[DFT-PBEsol] orthorhombic intermetallic Nb2IrCu (Pmm2): electronic DOS in a window of about ±0.2 eV centered on the Fermi energy = 0.823 states/eV per atom, ⟨vF⟩ = 3.376 10⁵ m/s, isotropically averaged Drude plasma energy = 4.667 eV, bulk resistivity × MFP, directional mean = 9.917 10⁻¹⁶ Ω m²
[DFT (r2SCAN)] triclinic LiOsIF5 (P-1): maximum on-site magnetic moment = 1.33 Bohr magnetons, μ_0M_s = 0.00 T, ferromagnetic stabilization energy relative to the lowest competing magnetic order = -10.3 meV per magnetic atom
[DFT (r2SCAN)] CaGa2Ge2O8 (P21/c): hole effective mass in the heaviest direction = 18.37 m_e, vertical energy spacing from the valence band edge to the next band below = 0.08 eV, smallest vertical gap to the next band up among states near the conduction band edge = 1.77 eV, minimum splitting between the top two valence bands near the VBM = 0.00 eV, energy of the lowest opposite-spin conduction state above the conduction band minimum = 0.00 eV, magnitude of the exchange splitting of the valence band edge = 0.00 eV
[DFT-PBE] FeCo2B (Pnma): density = 8.02 g/cm3, signed distance to the hull of all other phases (positive above) = 17 meV/atom, energy of cohesion = 5.52 eV per atom, DOS at EF = 1.02 per eV per atom
[DFT (r2SCAN)] monoclinic Ag2FeIO6 (P21/c): V/N = 11.5 Å3/atom
[DFT (r2SCAN)] rhombohedral Ra5Cl2F8 (R3m): ΔHf = -3.80 eV per atom
[DFT (r2SCAN)] cubic intermetallic Li2MgSn (Fm-3m): net magnetization = 0.00 μB/atom
[DFT (r2SCAN)] monoclinic thallium copper oxide (TlCu2O4) (C2/c): net magnetization = 0.00 μB/atom
[DFT-PBEsol] cubic ordered RbI0.75Cl0.25 (Pm-3m): K0 = 12 GPa
[DFT-PBE] orthorhombic magnesium hafnate (Pnma): net magnetization = 0.00 μB/atom
[DFT (r2SCAN)] tetragonal barium cadmium titanium selenide (BaCdTiSe4) (I-4): net magnetization = 0.00 μB/atom
[DFT-PBEsol] trigonal lanthanum magnesium germanide (LaMg2Ge2) (P-3m1): lowest optical phonon frequency at Γ (imaginary shown as negative) = 106.5 cm⁻¹, e-ph resistivity at 300 K (I ∥ ab) = 21.18 μΩ cm, c-axis ρe-ph at 300 K = 21.22 μΩ cm, λe-ph = 0.336, electronic mean free path at T = 300 K = 7.988 nm
[HSE06+D3] triclinic C6H4O4N4 (P-1): net magnetization = 0.00 μB/atom
[DFT (r2SCAN)] cubic manganese nickel arsenide (MnNi2As) (Fm-3m): density = 8.36 g/cm3, signed distance to the hull of all other phases (positive above) = 150 meV/atom, energy of cohesion = 4.03 eV per atom, DOS at EF = 0.48 per eV per atom
[r2SCAN+U] wolframite-type magnesium tungstate (P2/c): density = 6.89 g/cm3; vs observed: density = 6.89 g/cm³
[r2SCAN, averaged at 300 K] orthorhombic ZrIBr (Pnma): ⟨mh*⟩ = 1.02 m_e
[r2SCAN+rVV10] tetragonal cesium platinum chloride (Cs4PtCl2) (I4/mmm): ΔHf = -1.33 eV per atom
[DFT (r2SCAN)] W2O5 (C2/c): density = 9.10 g/cm3, signed distance to the hull of all other phases (positive above) = 71 meV/atom, energy of cohesion = 6.48 eV per atom, DOS at EF = 0.38 per eV per atom
[PET-OMat-S (machine-learned potential)] GaBN2 (P3m1) (remark: without LO-TO splitting): highest optical phonon frequency at Γ = 1033 cm⁻¹
[DFT-PBEsol] trigonal ordered Mo0.5W0.5C (P-3m1): electronic DOS in a window of about ±0.2 eV centered on the Fermi energy = 0.330 states/eV per atom, arithmetic mean of the Voigt and Reuss shear moduli = 242.8 GPa, isotropic Young's modulus in the Voigt–Reuss–Hill (VRH) scheme = 601.1 GPa, elastic modulus C11 = 595.5 GPa, elastic modulus C12 = 260.1 GPa, elastic modulus C13 = 224.7 GPa
[DFT (r2SCAN)] cubic intermetallic Ba2CdPb (Fm-3m): density = 6.37 g/cm3, signed distance to the hull of all other phases (positive above) = 6 meV/atom, energy of cohesion = 2.60 eV per atom, DOS at EF = 0.11 per eV per atom
[r2SCAN+U] monoclinic francium cobalt oxide (Fr5Co2O7) (Pc): density = 6.26 g/cm3, signed distance to the hull of all other phases (positive above) = 72 meV/atom
[DFT (r2SCAN)] CuO (P42/mmc): density = 6.09 g/cm3; vs observed: CuO (C2/c): density = 6.45 g/cm³ (298 K)
[DFT (r2SCAN)] ZrCo2Ge2 (I4/mmm): density = 8.19 g/cm3, signed distance to the hull of all other phases (positive above) = 47 meV/atom, energy of cohesion = 4.99 eV per atom
[DFT-PBE] blue gold (AuIn2): V/N = 24.8 Å3/atom; vs observed: volume = 22.91 Å³/atom (diffraction)
[PBEsol+DMFT at 600 K with a fixed double counting] orthorhombic intermetallic Hf4Mn5Fe3 (Amm2), double counting: fixed, kelvin: 600: DMFT magnetic-ion character of the band-edge states (lesser of the two edge values, 0 if there is no gap or a broad band defines it) = 0.0 %
[DFT-PBEsol] rock-salt ScBi (Fm-3m): electronic DOS in a window of about ±0.2 eV centered on the Fermi energy = 0.198 states/eV per atom, ⟨vF⟩ = 6.413 10⁵ m/s, arithmetic mean of the Voigt and Reuss shear moduli = 33.80 GPa, isotropic Young's modulus in the Voigt–Reuss–Hill (VRH) scheme = 86.45 GPa, elastic modulus C11 = 150.5 GPa, elastic modulus C12 = 22.42 GPa
[hybrid DFT (HSE06)] triclinic Te15Br2Cl2 (P1): calculated bandgap energy = 0.87 eV
[DFT (r2SCAN)] tetragonal sodium hafnium bismuth oxide (Na2Hf2Bi2O) (I4/mmm): density = 8.48 g/cm3, energy of cohesion = 4.29 eV per atom, DOS at EF = 0.43 per eV per atom
[the RPA on formation and cohesion (on PBEsol's orbitals)] L12 ScIn3: RPA cohesive energy = 3.02 eV per atom
[DFT (r2SCAN)] rhombohedral magnesium germanium nitride (R3m), (11-20) face, slab thickness = 6.4 Å: surface EA = 3.92 eV
[r2SCAN+rVV10] rhombohedral ordered Sn0.5Ge0.5Te (R3m): net magnetization = 0.00 μB/atom